{"formula": "GaInB₂As₄", "sg": "Amm2", "xc": "r2SCAN", "remark": "without LO-TO splitting", "highest-frequency Γ mode without LO–TO splitting [cm⁻¹]": 602}
{"formula": "InSnBi", "sg": "F-43m", "xc": "PET-OMat-S (machine-learned potential)", "remark": "without LO-TO splitting", "highest-frequency Γ mode without LO–TO splitting [cm⁻¹]": 95}
{"formula": "Pu2Pd2In", "sg": "P4/mbm", "xc": "r2SCAN", "remark": "without LO-TO splitting", "highest-frequency Γ mode without LO–TO splitting [cm⁻¹]": 157}
{"formula": "NbTe", "sg": "P63/mmc", "xc": "HISS", "remark": "without LO-TO splitting", "highest-frequency Γ mode without LO–TO splitting [cm⁻¹]": 208}
{"formula": "ErPO₄", "sg": "I4₁/amd", "xc": "r2SCAN, harmonic", "remark": "without LO-TO splitting", "highest-frequency Γ mode without LO–TO splitting [cm⁻¹]": 1066, "measured": "highest zone-centre phonon = 1060 cm⁻¹ (single crystal, 295 K, polarised Raman scattering)"}
{"formula": "Ba2SrSO6", "sg": "Fm-3m", "xc": "PBEsol", "remark": "without LO-TO splitting", "highest-frequency Γ mode without LO–TO splitting [cm⁻¹]": 743}
{"formula": "AgLaSrSeTe₂", "sg": "Cmcm", "xc": "r2SCAN", "remark": "without LO-TO splitting", "highest-frequency Γ mode without LO–TO splitting [cm⁻¹]": 151}
{"formula": "Mn5As", "sg": "Cmmm", "case": "on the lattice of Co5As", "xc": "r2SCAN", "remark": "doubtful; without LO-TO splitting", "highest-frequency Γ mode without LO–TO splitting [cm⁻¹]": 337}
{"formula": "Mg2Pb3S5", "sg": "R-3m", "case": "+1% uniaxial strain along [1-100]", "xc": "PBEsol", "remark": "without LO-TO splitting", "highest-frequency Γ mode without LO–TO splitting [cm⁻¹]": 315}
{"formula": "Al₂InNP₂", "sg": "Imm2", "case": "at 8 GPa", "xc": "PBEsol", "remark": "without LO-TO splitting", "highest-frequency Γ mode without LO–TO splitting [cm⁻¹]": 767}
{"formula": "SnHgAg₂STe₃", "sg": "Cm", "xc": "PET-OMat-S (machine-learned potential)", "remark": "without LO-TO splitting", "highest-frequency Γ mode without LO–TO splitting [cm⁻¹]": 277}
{"formula": "ErSeI", "sg": "Pmmn", "xc": "r2SCAN+rVV10", "remark": "without LO-TO splitting", "highest-frequency Γ mode without LO–TO splitting [cm⁻¹]": 198}
{"formula": "double perovskite ReCdBa₂O₆", "xc": "r2SCAN", "remark": "has imaginary modes; without LO-TO splitting", "highest-frequency Γ mode without LO–TO splitting [cm⁻¹]": 818}
{"formula": "ilmenite NaSbO₃", "xc": "r2SCAN", "remark": "without LO-TO splitting", "highest-frequency Γ mode without LO–TO splitting [cm⁻¹]": 661}
{"formula": "pyrochlore Mn₂Hg₂SF₆", "xc": "r2SCAN+U", "remark": "has imaginary modes; without LO-TO splitting", "highest-frequency Γ mode without LO–TO splitting [cm⁻¹]": 430}
{"formula": "AgLaCoAl2", "sg": "P4/mmm", "xc": "PBEsol", "remark": "without LO-TO splitting", "highest-frequency Γ mode without LO–TO splitting [cm⁻¹]": 474}
{"formula": "W-Rh compound WRh₃", "sg": "Pm3̄m", "xc": "vdW-DF3-opt2", "remark": "without LO-TO splitting", "highest-frequency Γ mode without LO–TO splitting [cm⁻¹]": 214}
{"formula": "Cu-Nb compound CuNb", "sg": "Pm3̄m", "xc": "SevenNet-l3i5 (machine-learned potential)", "remark": "without LO-TO splitting", "highest-frequency Γ mode without LO–TO splitting [cm⁻¹]": 150}
{"formula": "Ni-In compound NiIn₂", "sg": "Fm3̄m", "case": "-1% (001) biaxial strain", "xc": "r2SCAN", "remark": "without LO-TO splitting", "highest-frequency Γ mode without LO–TO splitting [cm⁻¹]": 185}
{"formula": "Mn-Ni-Ga compound MnNi₅Ga₄", "sg": "P4/mmm", "xc": "PET-OMat-S (machine-learned potential)", "remark": "without LO-TO splitting", "highest-frequency Γ mode without LO–TO splitting [cm⁻¹]": 245}
{"formula": "HgZn3Te4", "sg": "P3m1", "xc": "PBEsol", "remark": "without LO-TO splitting", "highest-frequency Γ mode without LO–TO splitting [cm⁻¹]": 191}
{"formula": "RhPt2Sn", "sg": "P4/mmm", "case": "-1.2% uniaxial strain along [110]", "xc": "PBEsol", "remark": "without LO-TO splitting", "highest-frequency Γ mode without LO–TO splitting [cm⁻¹]": 207}
{"formula": "tetragonal BiOBr", "sg": "P4/nmm", "xc": "PBEsol+U", "remark": "without LO-TO splitting", "highest-frequency Γ mode without LO–TO splitting [cm⁻¹]": 461}
{"formula": "K₃Cu₃P₂ (potassium copper phosphide)", "sg": "R3̄m", "case": "at 4 GPa", "xc": "HSE06", "remark": "without LO-TO splitting", "highest-frequency Γ mode without LO–TO splitting [cm⁻¹]": 394}